First-principles data

orthorhombic NiGe was studied in r2SCAN, where its atomic volume equals 13.3 Å^3/atom. Experiment gives it a volume of 13.40 Å³/atom (diffraction).